Computed values

Crystal; Space group; System; lab value; Method; Computed VBM–CBM gap [eV]
Ca6La6ScGa6Al6Hf6SbO48; R-3; -; -; TASK; 3.26
ordered CdSiP₀.₅Sb₀.₅As; #5; -; -; HSE; 1.29
hexagonal perovskite MgCsCl₃; -; -; band gap 8.5 eV; HSE; 6.66
IrSn₂ intermetallic; #225; +0.8% (001) biaxial strain; unstrained IrSn2 (Fm-3m): band gap 0 eV (a metal, no gap); HSE; 0.00